DFT results

With r²SCAN, we obtain for BaSrGa4O8 (space group #162) a heat of formation of -2.5 eV per atom.
Calculations on V2Se (space group #129) with r²SCAN+rVV10 yield a heat of formation of -0.5 eV per atom.
With r²SCAN, we obtain for GdIn3O6 (space group #54) a heat of formation of -2.3 eV per atom.
With r²SCANh, we obtain for Mg16Sn15AsO48 (space group #146) a heat of formation of -2.3 eV per atom.
With PBEsol, we obtain for In4AlP4Sb (space group Imm2) a heat of formation of -0.2 eV per atom.
Calculations on ZrRh5In4 (space group #123) with r²SCAN yield a heat of formation of -0.6 eV per atom.
With r²SCANh, we obtain for Mg2TaN3 (space group #70) a heat of formation of -1.3 eV per atom.
Calculations on ordered Ba0.2Ca0.8O (space group #12) with r²SCAN yield a heat of formation of -3.1 eV per atom.
Measurements on LiOH (P4/nmm) find a formation enthalpy of -487.4 kJ/mol (powder, 298.15 K, solution calorimetry in water). With B3LYP, we obtain for LiOH (space group #129) a heat of formation of -1.7 eV per atom.
With r²SCAN, we obtain for orthorhombic LaTiO3 a heat of formation of -3.5 eV per atom.
With r²SCAN, we obtain for YTa7O19 (space group #188) a heat of formation of -3.2 eV per atom.
With r²SCAN+U, we obtain for Ra4CeMn3O12 (space group #166) a heat of formation of -2.7 eV per atom.
With rev-vdW-DF2, we obtain for W5B21 (space group #176) a heat of formation of -0.2 eV per atom.
Calculations on FeRuO4 (space group P21/c) with r²SCAN yield a heat of formation of -1.3 eV per atom.
In the lab, Li2O (fluorite type, Fm-3m) shows a formation enthalpy of -142.4 kcal/mol (298 K). With r²SCAN, we obtain for Li2O (space group #194) a heat of formation of -1.8 eV per atom.
Calculations on Sc3GaSb4Se4Te8 (space group Pm) with rev-vdW-DF2 yield a heat of formation of -0.6 eV per atom.
With r²SCAN, we obtain for SrCdSbH (space group P3m1) a heat of formation of -0.7 eV per atom.
Calculations on La4ScSbSe2 (space group #10) with HSE06 yield a heat of formation of -1.2 eV per atom.
With WC, we obtain for Y2Se3 (space group C2/c) (remark: doubtful: it includes the strain energy of another functional's geometry) a heat of formation of -2.0 eV per atom.
Calculations on LaFe10Si2 (space group #71) with r²SCAN yield a heat of formation of -0.1 eV per atom.
Calculations on Ba2LuRuO6 (space group Fm-3m) with r²SCAN yield a heat of formation of -2.8 eV per atom.
With r²SCAN, we obtain for YTh4CoPd14 (space group #12) a heat of formation of -0.9 eV per atom.
With r²SCAN+rVV10, we obtain for CuSn2O3 (space group #2) a heat of formation of -1.4 eV per atom.
With r²SCAN, we obtain for Ca2AgI5 (space group #12) a heat of formation of -1.5 eV per atom.
With r²SCAN, we obtain for Ba3CuTi2O8 (space group #12) a heat of formation of -2.9 eV per atom.
Calculations on Sr2SnPbO6 (space group #8) with vdW-DF yield a heat of formation of -2.1 eV per atom.
With rSCAN, we obtain for Mg2In (space group #189) (remark: doubtful: it includes the strain energy of another functional's geometry) a heat of formation of -0.1 eV per atom.
Calculations on Cs2NaMn(CN)6 (space group P21/c) with r²SCAN yield a heat of formation of -0.2 eV per atom.
With r²SCAN, we obtain for Si3As4 (space group Fd-3m) a heat of formation of 0.1 eV per atom.
With r²SCAN, we obtain for Ta6Ni16Si7 (space group Fm-3m) a heat of formation of -0.6 eV per atom.
Calculations on Ru2CrSi (space group Fm-3m) with r²SCAN yield a heat of formation of -0.5 eV per atom.
Calculations on Ti4AuSiC2 (space group #187) with r²SCAN yield a heat of formation of -0.8 eV per atom.